potassium perruthenate (I4_1/a); r²SCAN; electron mass (in the ab plane) 4.0 m_e
wurtzite gallium arsenide, Ge at the As position, in the growth that favours it most; r2SCAN with HSE06 band edges; formation energy with Fermi level in mid gap 0.04 eV
I4_1md TaAs(001)/Fm-3m Cu(111), coincidence cell 4; r2SCAN+rVV10; shortest distance across 2.47 Å; contact potential -0.550 eV
Cs2MgH4 (I4/mmm); r2SCAN shifted to the HSE06 gap; refractive index at long wavelengths 1.82; electronic permittivity 3.32; refractive index at 589 nm 1.88; birefringence at long wavelengths 0.015; birefringence at 589 nm 0.016; Abbe number 21
Ag2MnSbSe4 (Pmn2_1); r2SCAN+rVV10; resistivity times mean free path along worst axis 536 ×10⁻¹⁶ Ω m²; spin polarisation of current 20 %
Ca2MgSi2O7 (P-421m); vdW-DF-cx; isotropic shear modulus 37.7 GPa; isotropic Young's modulus 99.5 GPa; isotropic Poisson's ratio 0.318; elastic constant C11 147 GPa; elastic constant C12 84.5 GPa; elastic constant C13 51.0 GPa; vs experimental value: C11 175 GPa (295 K, piezoelectric resonance), C13 66 GPa (295 K, piezoelectric resonance)
GeSiSe3 (P-31m), at 600 K; r2SCAN+rVV10; median speed (heat carriers along the worst direction) 1.5 km/s; median lifetime (heat carriers along the worst direction) 14 ps
NaBiSeS (R3m); r2SCAN+rVV10; hole mass (in the ab plane) 0.90 m_e; hole mass (along c) 1.9 m_e
Hg2ZnS3 (Cmc2_1), Eu at the Hg position; r2SCAN with HSE06 band edges; unpaired electrons (charge +1) 6; unpaired electrons (charge 0) 7
CsSrGaF6 (P312); r²SCAN; mean electron mass 0.59 m_e
LaAu4Sn6 (I-42m); r²SCAN; colour CIELAB (L*) 84; colour CIELAB (a*) 0.00; colour CIELAB (b*) 0.00; colour CIELAB (C*) 0.00
RhZn13 (C2/m), neutral Rh vacancy, Rh-rich; r²SCAN; defect formation energy 2.56 eV
KTlS (P21/m); r2SCAN+SOC; volume 31.6 Å³/atom
YSnF7 (P2_1/c), Sb at the Sn position; HSE; transition level above valence band (+1/-1) 5.23 eV; transition level below conduction band (+1/-1) 2.44 eV
SrLaMgTaO6 (Pc); HSE; theoretical least direct gap 5.83 eV; theoretical band gap with spin-orbit coupling 5.77 eV
Mg6ZnIn5 (P2/m); r²SCAN; mean Bader basin volume (Mg) 8.0 Å³; mean Bader basin volume (Zn) 29.0 Å³; mean Bader basin volume (In) 37.1 Å³
Mg3HgO4 (P4/nmm); HSE; energy of formation -1.99 eV/atom
Fm-3m Rh2P(111) on Cccm SrGa2Te4(010); r2SCAN+rVV10; shortest distance across 2.74 Å; interface dipole 1.38 eV
CaAgSb (P21/m); r2SCAN+rVV10; volume 24.4 Å³/atom; vs experimental value: CaAgSb (Pnma): volume 24.75 Å³/atom (diffraction)
P4_2/m PdS(001)/Fm-3m PbSe(100); r2SCAN+rVV10; work of separation 0.95 J/m²; shortest distance across 2.44 Å; interface dipole 0.22 eV
MgHfN2 (R-3m), holes; r2SCAN + SOC; Seebeck coefficient at 600 K (doping 1e+18 per cm³) 689 μV/K; Seebeck coefficient at 600 K (doping 1e+19 per cm³) 492 μV/K; Seebeck coefficient at 600 K (doping 1e+20 per cm³) 303 μV/K; Seebeck coefficient at 600 K (doping 1e+21 per cm³) 137 μV/K
SnB4O7 (Pmn21); r²SCAN (remark: signs depend on the cell's orientation); Pockels coefficient (r33) 6.34 pm/V; Pockels coefficient (r42) 6.11 pm/V; Pockels coefficient (r13) 4.30 pm/V; Pockels coefficient (r51) 2.34 pm/V; Pockels coefficient (r23) 0.79 pm/V
Li5NbO5 (C2/c), neutral Li-on-Nb antisite, 44-atom cell, from the pure elements; PET-OMat-S (machine-learned potential); defect formation energy 11.17 eV
Pd5ZnSi (P4/mmm); r²SCAN; states at the Fermi level per eV per atom of its element (Pd 4d) 0.24; states at the Fermi level per eV per atom of its element (Zn 3d) 0.016; states at the Fermi level per eV per atom of its element (Si 3p) 0.51